Computed values

Crystal & Space group & System & Method & Remark & Result & measured \\
\hline
Bi$_{2}$As$_{3}$P$_{3}$S$_{12}$ & Pm & - & r2SCAN+D3(BJ) & - & volume 22.3 Å³/atom & - \\
C$_{7}$H$_{4}$O$_{2}$ClF & P$\bar{1}$ & - & r2SCAN+rVV10 & - & energy above hull 231 meV/atom; cohesive energy 5.20 eV/atom; density 1.84 g/cm³ & - \\
CuVAs$_{2}$S$_{6}$ & P1 & - & r2SCAN+rVV10 & - & magnetic moment 0.00 μB/atom & - \\
Sr$_{5}$Pd$_{3}$ intermetallic & I4/mcm & - & r2SCAN & - & states at the Fermi level 0.46 per eV per atom & - \\
Si$_{0.9}$Ta$_{0.1}$O$_{1.76}$N$_{0.2}$ deposited on 4H-SiC & - & - & r2SCAN with hybrid band edges & a learned potential made the glass & hole barrier 2.338 eV & - \\
Ca4Zn3In & I4/mmm & (100) surface, 10.4 Å film & LDA & doubtful & density of states within about 0.2 eV of the Fermi level 0.597 states/eV per atom & - \\
gadolinium molybdenum oxide Gd$_{2}$MoO$_{6}$ & C2/c & - & r2SCAN+U, with HSE06's ε∞ & - & highest vibration at Γ, with the longitudinal shift 880 cm⁻¹; static birefringence 1.00 & - \\
RbAcSeS & R3m & - & r2SCAN+rVV10 & - & field gradient Vzz (Se) 0.71 ×10²¹ V/m²; field gradient's asymmetry (Se) 0.00; field gradient Vzz (S) 0.36 ×10²¹ V/m²; field gradient's asymmetry (S) 0.00; quadrupole coupling size (S) 0.604 MHz; highest NQR line (S) 0.302 MHz & - \\
Sc6Ir5Ga & Immm & - & r2SCAN & - & mean Bader charge (Sc) 1.61 e; mean Bader charge (Ir) -1.80 e; mean Bader charge (Ga) -0.70 e & - \\
vanadium iron silicide VFeSi$_{2}$ & Immm & - & r2SCAN & - & mean Bader basin volume (V) 10.0 Å³; mean Bader basin volume (Fe) 11.6 Å³; mean Bader basin volume (Si) 13.3 Å³ & - \\
CoTiTeO6 & P-31c & at 600 K & r2SCAN+U & - & frequency below which heat is carried (50%) 71 cm-1; frequency below which heat is carried (90%) 264 cm-1 & - \\
ThPb$_{3}$ intermetallic & - & film, in (111) orientation,, about 11 Å thick & PBEsol & - & density of states within about 0.2 eV of the Fermi level 0.809 states/eV per atom & - \\
diamond(001)/VB interface & - & - & r2SCAN with HSE06 band edges & this method failed its lab check & electron barrier 4.07 eV; hole barrier 1.23 eV & - \\
KCu$_{3}$SSe & P3m1 & - & r2SCAN & - & lowest optical phonon at the zone centre (negative if imaginary) 64.50 cm⁻¹; mean electronic relative permittivity 5.504; long-wavelength refractive index (mean over directions) 2.346 & - \\
SrFeP$_{2}$O$_{7}$ & P2$_{1}$/c & - & r2SCAN+U & - & distance to the next valence band of its spin 0.00 eV & - \\
a-Al$_{0.61}$Nb$_{0.39}$O$_{1.89}$ & - & - & r2SCAN+rVV10 & a learned potential made the glass; this method failed its lab check; its conductivities tend to be low & Allen-Feldman thermal conductivity (100 K) 0.455 W/(m K); Allen-Feldman thermal conductivity (150 K) 0.673 W/(m K); Allen-Feldman thermal conductivity (200 K) 0.836 W/(m K); Allen-Feldman thermal conductivity (250 K) 0.955 W/(m K); Allen-Feldman thermal conductivity (400 K) 1.16 W/(m K); Allen-Feldman thermal conductivity (500 K) 1.22 W/(m K) & - \\
Ag3Cu5 & P2/m & +1.5% biaxial strain in the (001) plane & PET-OMat-S (machine-learned potential) & - & volume 14.3 Å³/atom & - \\
barium calcium copper sulfide BaCaCuS$_{3}$ & C2/m & - & r2SCAN & - & bulk over shear modulus 2.10; longitudinal sound speed 3.94 km/s; transverse sound speed 2.13 km/s; mean sound speed 2.37 km/s; Debye temperature 245 K; minimum lattice thermal conductivity 0.55 W/(m K) & - \\
YSc$_{3}$Mg$_{4}$ intermetallic & P4/mmm & - & r2SCAN & - & colour CIELAB (L*) 80; colour CIELAB (a*) -2; colour CIELAB (b*) 2; colour CIELAB (C*) 3 & - \\
C$_{4}$H$_{5}$N$_{3}$O$_{2}$ & P1 & at 2 GPa & r2SCAN+D3(BJ) & - & volume 8.4 Å³/atom & C4H5N3O2 (P1) at ambient pressure: volume = 9.69 Å³/atom (105 K, diffraction) \\
Ag$_{2}$MgTeSe$_{4}$ & Imma & - & r2SCAN & - & shear modulus 24.7 GPa; Young's modulus 65.7 GPa; Poisson ratio 0.33; density 6.33 g/cm³; hydrostatic bulk modulus 65.1 GPa; universal anisotropy index 0.25 & - \\
Al3B5N5As3 & P3m1 & - & r2SCAN+rVV10 & - & calculated band gap 0.00 eV & - \\
Rb$_{3}$HBrCl & P2$_{1}$/m & - & r2SCAN+rVV10 & - & energy above hull 23 meV/atom; cohesive energy 2.76 eV/atom; density 3.03 g/cm³ & - \\
Ca$_{3}$Co$_{4}$Ga$_{4}$ intermetallic & I$\bar{4}$3m & - & r2SCAN+SOC & - & magnetic anisotropy constant -0.55 MJ/m³; magnetic anisotropy energy -0.17 meV per magnetic atom & - \\
calcium protactinium plutonium arsenide Ca$_{3}$Pa$_{2}$PuAs$_{6}$ & C2/m & - & r2SCAN+rVV10 & - & volume 25.7 Å³/atom & - \\
C$_{20}$H$_{20}$Cl$_{14}$Hg$_{3}$N$_{4}$ & P$\bar{1}$ & - & r2SCAN+rVV10 & - & nearest neighbours (N–H) 1.03 Å; nearest neighbours (H–C) 1.08 Å; nearest neighbours (C–C) 1.37 Å; nearest neighbours (C–Cl) 1.71 Å; nearest neighbours (H–Cl) 1.98 Å; nearest neighbours (Hg–Cl) 2.33 Å & - \\
cubic Laves phase UMn$_{2}$ & - & - & r2SCAN & - & magnetic moment 0.97 μB/atom & - \\
titanium manganese silicide Ti$_{2}$MnSi$_{2}$ & P4/mbm & - & r2SCAN & - & interband ε2 (0.5 eV) 44; interband ε2 (0.75 eV) 35; interband ε2 (1 eV) 33; interband ε2 (1.25 eV) 31; interband ε2 (1.5 eV) 26; interband ε2 (2 eV) 18 & - \\
scandium silver arsenide ScAgAs$_{2}$ & P4/nmm & - & r2SCAN & - & states at the Fermi level 0.25 per eV per atom & - \\
YTeSe & Immm & - & r2SCAN+rVV10 & - & width of hyperbolic range 1.93 eV; mean interband ε2 from 800 to 2500 nm 2.7 & - \\
TlTiO(PO$_{4}$) & Pna2$_{1}$ & - & LDA & - & formation energy -2.64 eV/atom & - \\
PdPt5 & C2/m & - & PBEsol & - & formation energy -0.02 eV/atom & - \\